Calculated properties

Compound, Symmetry, Case, measured, Theory, Remark, Result
LuO₄Y, No. 11, -, -, r²SCAN+rVV10, -, density 7.28 g/cm3; E_hull (compound itself excluded from the hull) 5 meV atom⁻¹; cohesive energy 6.63 eV atom⁻¹
Y2MnFeO6, P21/c, "temperature: 300, grain: 50", -, r²SCAN+U, without scattering by spins, "largest principal value of the r2SCAN+U BTE lattice thermal conductivity tensor at 300 K 6.09 W m-1 K-1; orientation-averaged κ_ph at 300 K with all elements monoisotopic (Boltzmann transport, r2SCAN with a Hubbard U correction) 5.84 W m-1 K-1; κ_L along a at 300 K (BTE, r2SCAN+U) 5.87 W m-1 K-1; κ_lat,b (300 K, BTE, r²SCAN+U) 6.09 W m-1 K-1; κ_ph ∥ c (300 K, BTE, r2SCAN with Hubbard U) 5.54 W m-1 K-1"
TaNbMo, I4mm, -, -, DFT-r2SCAN, -, Re(ε) at 633 nm -1.3; imaginary permittivity ε″ at 633 nm 24
La₂Li₃NpS₆, No. 12, -, -, r²SCAN shifted to the HSE06 gap, -, "calculated energy difference ΔE (absorption onset minus band gap) 0.13 eV; direct-transition absorption onset at α = 10 × 10⁴ cm⁻¹ 2.63 eV; absorption coefficient at 589 nm from direct transitions 1.2 per μm; ideal solar cell efficiency η (thickness L = 0.5 μm, direct absorption) 19.6 %"
GaY, No. 63, -, volume = 23.79 Å³/atom (diffraction), DFT-r2SCAN, -, volume 24 Å³ per atom
FrH₅N₂, No. 62, -, -, DFT-HSE06, -, calculated direct band gap 3.49 eV; calculated energy gap including spin-orbit interaction 3.46 eV; calculated SOC-corrected minimum direct gap 3.49 eV
CuAlSe₂(110) with an AlGaAs₂(100) [zincblende (110)] overlayer, -, -, -, r²SCAN+rVV10 with dielectric-dependent hybrid r²SCAN band edges, not checked against measurements, valence band offset of AlGaAs₂ with respect to CuAlSe₂ 0.53 eV; conduction band offset of AlGaAs₂ with respect to CuAlSe₂ -0.17 eV
3C-carborundum, No. 216, "Al replacing C, in the growth that favours it most", -, r²SCAN with HSE06 band edges, further charges may be stable, defect formation energy at the valence band maximum (q = +3) 4.29 eV; defect formation energy at the valence band maximum (q = +2) 5.08 eV; defect formation energy at the valence band maximum (q = +1) 5.78 eV; defect formation energy at the valence band maximum (q = 0) 7.27 eV; defect formation energy at the valence band maximum (q = -1) 9.23 eV
CoF₁₂P₂, No. 2, -, -, r²SCAN+U+rVV10 shifted to the HSE06 gap, -, "direct-transition absorption onset at α = 1 × 10⁴ cm⁻¹ 6.62 eV; calculated energy difference ΔE (absorption onset minus band gap) 1.28 eV; direct-transition absorption onset at α = 10 × 10⁴ cm⁻¹ 9.03 eV; absorption coefficient at 589 nm from direct transitions 0.00 per μm; ideal solar cell efficiency η (thickness L = 0.5 μm, direct absorption) 0.0 %"
TlZnInSe3, P21/m, -, -, r²SCAN+rVV10, -, distance between the nearest zinc and selenium atoms 2.45 Å; distance between the nearest indium and selenium atoms 2.70 Å; distance between the nearest thallium and selenium atoms 3.24 Å
P21/m MoTe2(001) on Imma Zn2SnO4(101) [spinel (111)], -, -, -, r²SCAN+rVV10 with HSE06 band edges, this method failed a lab check: a barrier's change between two metals on one substrate, barrier height Φ_Bn 1.75 eV; barrier height Φ_Bp 1.07 eV
"a-Zr-B-La (19 at.% B and 14 at.% La, balance Zr)", -, -, -, DFT-r2SCAN, a learned potential made the glass, harmonic specific heat at 500 K 0.291 kJ/(kg K); harmonic specific heat at 600 K 0.294 kJ/(kg K)
Ge₃Ni₁₁Se₂, No. 139, -, -, r²SCAN+rVV10, the magnetic order is undecided, highest magnetic moment on any atom 0.21 Bohr magnetons; spontaneous magnetization 0.00 T; Fermi-level spin polarization magnitude 0.00 %; energetic preference for ferromagnetism over the lowest-lying alternative ordering -1.2 meV per magnetic atom
Mg4Ag2ZnGa2, P-1, -, -, DFT-r2SCAN, -, plasma frequency 5.39 eV; rms band velocity at the Fermi level 9.16 ×10⁵ m/s; ρλ 16.6 ×10⁻¹⁶ Ω m²; min. plasma freq. 4.83 eV; plasma frequency along the direction where it is highest 6.29 eV; figure of merit ρλ along the optimal transport axis 13.0 ×10⁻¹⁶ Ω m²
Sr2SnO2S2, C2/m, -, -, DFT-r2SCAN, -, specific heat at constant volume at 298 K 0.393 kJ/(kg K)
Bi₂OSe₂, No. 36, conduction electrons, -, r²SCAN + spin-orbit coupling, "The undoped crystal's own electrons and holes change the coefficient by 10 μV/K or more up to 10¹⁸ per cm³ at 900 K, and the second set's often at heavier doping and lower temperature too. Those values hang on the gap, and on giving electrons and holes the same relaxation time. r2SCAN usually makes a gap too narrow. HSE06 gives these bands a gap of 0.79 eV", peak thermoelectric power factor per relaxation time at 300 K 5.0 ×10¹⁰ W/(m K² s); peak thermoelectric power factor per relaxation time at 600 K 17 ×10¹⁰ W/(m K² s); peak thermoelectric power factor per relaxation time at 900 K 29 ×10¹⁰ W/(m K² s)
AgAu₂Cd₂MgY₃, No. 38, Amm2 order with 33% unlike pairs, -, PET-MAD-S 1.6 (machine-learned potential), -, volume 23 Å³ per atom
ReB2-type ruthenium diboride, -, temperature: 300, RuB2 (Pmmn): volume = 8.97 Å³/atom (diffraction), "self-consistent phonons (a learned potential corrected by r²SCAN, on DFT's structure as the potential relaxed it when warm)", -, "SCPH lowest static phonon frequency of the superlattice at 300 K with an interatomic potential corrected to the r2SCAN level 110 cm-1; static ω of the softest cell-doubling phonon (T = 300 K, SCPH, r²SCAN-corrected ML potential) 110 cm-1; static ω(Γ) of the lowest optical branch at T = 300 K (SCPH, ML potential corrected to r2SCAN) 173 cm-1; SCPH anharmonicity parameter σ at T = 300 K with quantum nuclear motion, using an interatomic potential corrected to the r2SCAN level 0.18; volume at 300 K from SCPH with an r2SCAN-corrected machine-learned potential 8.95 Å³ per atom; SCPH phonon free energy at 300 K using a machine-learned potential corrected to r2SCAN 72.7 meV atom⁻¹"
B6P, Cmcm, -, "B6P (boron carbide type, R-3m): density = 2.599 g/cm³ (300 K, pycnometric)", DFT-r2SCAN, -, density 2.60 g/cm3; E_hull (compound itself excluded from the hull) 10 meV atom⁻¹; cohesive energy 6.11 eV atom⁻¹
CoLa₂Pt₃Si₄, No. 115, -, -, DFT-r2SCAN, -, unsigned quadrupole coupling constant (QCC) of Co 33.8 MHz; max. NQR freq. (Co) 7.24 MHz
AgCaLaY, No. 99, -, -, DFT-r2SCAN, -, product of resistivity and electron mean free path along the c direction 136.7 10⁻¹⁶ Ω m²
GePt₂, No. 189, on the lattice of Ni2Ge, -, DFT-PBEsol, -, electron-phonon resistivity at 300 K 9 μΩ-cm
stannite Cu2HgSiTe4, I-42m, +1% biaxial strain in the (110) plane, -, PET-MAD-S 1.6+D3(BJ) (machine-learned potential), -, lowest zone-center optical phonon frequency (negative if imaginary) 37.99 cm-1
Al₂GeSe, No. 122, missing Ge atom, -, r²SCAN with HSE06 band edges, further charges may be stable, ε(0/2+) − E_v 0.34 eV; E_c − ε(0/2+) 1.47 eV; ε(2-/0) − E_v 1.11 eV; E_c − ε(2-/0) 0.70 eV
AlSiCN, P3m1, at 4 GPa, -, DFT-PBEsol, -, volume 10 Å³ per atom
Cu₂ZnSnS₄(001) covered by NbP(001), -, -, -, r²SCAN+rVV10, -, shortest nearest-neighbor distance across the interface 2.40 Å
Sb₂SiY₄, No. 122, -, -, r²SCAN+rVV10, -, distance between the nearest yttrium and silicon atoms 2.87 Å; distance between the nearest yttrium and antimony atoms 3.03 Å
MnNi₉Sn₂, No. 123, -, -, DFT-r2SCAN, -, Mn local moment 3.59 Bohr magnetons
B₂Fe₂In, No. 65, -, -, PBEsol+DMFT, -, largest local d moment surviving at long times in the paramagnet 0.698 Bohr magnetons; maximum instantaneous local moment of a d shell 1.819 Bohr magnetons; ratio of the quasiparticle effective mass to the band mass 2.071
AlGaO₃, No. 155, -, -, DFT-r2SCAN, signs depend on the cell's orientation, Pockels tensor component r11 (electronic part) 0.13 pm/V; Pockels tensor component r41 (electronic part) 0.00 pm/V
BiBrSr₄Te₂, No. 139, "(100) surface, 16.4 Å film", -, DFT-r2SCAN, -, surface energy 0.3 J/m^2
IrNiY, No. 74, -, -, DFT-r2SCAN, -, density of states at the Fermi level with spin-orbit coupling 0.77 per eV per atom; cohesive energy including spin-orbit coupling 5.69 eV atom⁻¹